Compound  Symmetry  Case  measured  Functional  Remark  Result
monoclinic Cu2 Ir1 Li2 O6  C2/m, #12  -  -  DFT (r2SCAN)  -  volume 10.3 Å³ per atom
rhombohedral O6 Sb2 Sr1  R32, #155  -  -  a calculation of effective masses (r2SCAN on HSE06's structure, without spin-orbit coupling)  -  mean hole mass 2.07 mₑ; density-of-states mass of the electrons 0.46 mₑ; electron mass in the lightest direction 0.37 mₑ; electron mass in the heaviest direction 0.50 mₑ; electrons' distance to the next band at their edge 5.00 eV; density-of-states mass of the holes 6.70 mₑ
orthorhombic Cl2 F1 P1  Pnma, #62  -  -  r2SCAN+D4  -  magnetic moment 0.00 μB per atom
tetragonal As1 Ba1 Bi1 Cu1  I4/mmm, #139  -  -  r2SCAN+rVV10  -  volume 27.2 Å³ per atom
rhombohedral As2 Ge1 Te4  R-3m, #166  -  -  r2SCAN+D4  -  magnetic moment 0.00 μB per atom
Cs2MnI6  Fm-3m  -  -  DFT (PBE)  -  largest atomic moment 3.23 μB; magnetisation 0.00 T; lead of parallel spins over the best other order -5 meV per magnetic atom
trigonal C2 Cl1 Lu3  P-3m1, #164  -  -  DFT (r2SCAN)  -  formation energy -1.14 eV per atom
tetragonal As1 B2 N1  P-4m2, #115  -  -  r2SCAN+rVV10  -  volume 9.5 Å³ per atom
L12 Pd<sub>3</sub>Pb  -  -  formation enthalpy -118.4 kJ/mol, or -0.3068 eV/atom (high-temperature direct synthesis calorimetry)  vdW-DF  -  formation energy -0.25 eV per atom
tetragonal Pb1 Sr1  P4/mmm, #123  -  -  DFT (r2SCAN)  doubtful: the cell and its end members may not have kept one structure  energy of mixing from Sr and Pb in the Fm-3m structure -665.9 meV/atom
monoclinic Al1 Cl6 Cs2 Cu1  C2, #5  -  -  DFT (PBE)  -  formation energy -1.62 eV per atom
beta-HgS  -  -  HgS (cinnabar, P3121): longitudinal speed of sound 2.4 km/s, transverse speed of sound 1.27 km/s; HgS (phase not stated): Debye temperature 152 K (calorimetric, extrapolated to 0 K)  DFT (PBEsol)  -  Poisson's ratio (Hill average) 0.379; longitudinal speed of sound in a polycrystal 3.279 km/s; transverse speed of sound in a polycrystal 1.447 km/s; elastic Debye temperature 165.2 K
Y2GeTe  R-3m  -  -  DFT (PBE)  -  magnetic moment 0.00 μB per atom
monoclinic Cs2 Te5 Zn2  C2/m, #12  -  -  DFT (PBEsol)  -  formation energy -0.59 eV per atom
rhombohedral N4 Si2 Zr1  R3m, #160  biaxially strained by +3.6% in the (0001) plane  -  DFT (PBEsol)  -  static dielectric constant 26.2
KClF2  R-3m  -  -  hybrid DFT (HSE06)  -  calculated band gap 5.26 eV